formula & space group & theory & bulk modulus K [GPa] & observed \\
\hline
RbCeTe2 & R-3m & r2SCAN+rVV10 & 29 & - \\
GaZn2Cu9 & No. 123 & r2SCAN & 149 & - \\
WScSr2O6 & No. 148 & r2SCAN+U & 166 & - \\
SnInAl2Cu2Sc2 & No. 65 & PET-MAD-S 1.6 (machine-learned potential) & 85 & - \\
pyrochlore lanthanum stannate & - & r2SCAN & 173 & bulk modulus 190 GPa (polycrystal, ultrasonic resonance) \\
ZnMgSi2P4 & No. 82 & r2SCAN & 86 & - \\
Y4Rh3Si & Pmm2 & r2SCAN & 95 & - \\
RuCoCr & No. 11 & r2SCAN & 167 & - \\
Y12Fe6Ga & Im-3 & r2SCAN & 54 & - \\
gillespite-type CrSrSi4O10 & - & SevenNet-0 (machine-learned potential) & 80 & - \\
BaCu2Sb2 & P4/nmm & r2SCAN & 64 & - \\
Ca3Pd4Ga7 & C2/m & r2SCAN & 85 & - \\
Tl9CeTe6 & I4/m & r2SCAN+rVV10 & 30 & - \\
Al2RhLi & No. 67 & PBEsol & 125 & - \\
Al2Cu4ZrSc & No. 123 & r2SCAN & 130 & - \\
Bi3AsTe6 & R3m & r2SCAN+rVV10 & 30 & - \\